First-principles data

formula  symmetry  system  theory  remark  result  measured
Cr2SnTeO8  Cmmm, No. 65  -  r2SCAN+U  -  calculated direct gap Eg^dir 1.47 eV; calculated band-gap energy (incl. SOC) 1.44 eV  -
Pb2Mn2CrO9  P-1  -  r2SCAN+U  -  hole effective mass at 24° from [1−10] 4.1 m_0; hole effective mass at 27° from [111] 10 m_0; hole effective mass at 15° from [11−1] 14 m_0  -
BaNpS3  Pnma, No. 62  -  r2SCAN+rVV10  -  electron density-of-states effective mass 2.3 m_0; conduction-band effective DOS at room temperature 8.5e+19 per cm³; energy separation to the next conduction band of the same spin 0.00 eV; energy distance to the bottom of the conduction band of opposite spin 0.96 eV; hole effective mass 2.4 m_0; density of states effective mass of holes 2.0 m_0  -
CrRh2  Cmcm, No. 63  -  r²SCAN  -  largest sphere-integrated spin magnetic moment 2.60 μ_B  -
ST12 Ge(1 0 1)  -  -  r²SCAN  -  surface ionization potential 5.13 eV  Ge (Fd-3m): surface ionisation energy 4.8 eV (300 K, photoelectric threshold)
VNiPt4  Cmmm, No. 65  -  r²SCAN  -  σ_abs/V for a small spherical nanoparticle in water at λ = 400–700 nm 7.8 μm²/μm³; σ_abs/V for a small spherical nanoparticle in water at λ = 700–1350 nm 2.3 μm²/μm³  -
AgMg2GaS4  I-42m  Al on Mg's site  DD-RSH-CAM  further charges may be stable  charge-state transition level (+1/0) referenced to the VBM 4.05 eV; donor ionization energy (+1/0) 0.06 eV  -
ZrB12  Fm-3m, No. 225  -  LDA  -  mean atomic volume 7.5 Å3/atom  volume 7.81 Å³/atom (140 K, diffraction)
Pb4Te3S  P4/mmm, No. 123  -  r2SCAN+rVV10  -  energy spacing of the two uppermost valence bands 0.09 eV  -
Sr3WN4  Pmn2_1, No. 31  W antisite on the Sr site (W_Sr), site 4b at 0.24 0.33 0.5  HSE06  further charges may be stable  charge-state transition level (+1/0) referenced to the VBM 2.83 eV; donor ionization energy (+1/0) 0.30 eV  -
Cmcm Fe3Al2Si4(001) on R3m MoS2(0001)  -  -  r2SCAN+rVV10  this method failed a lab check: work of separation  work of separation 1.38 J m⁻²  -
WSnS4  Cm  sheet, 4 layers  rVV10  -  energy of cleavage 0.42 J m⁻²  -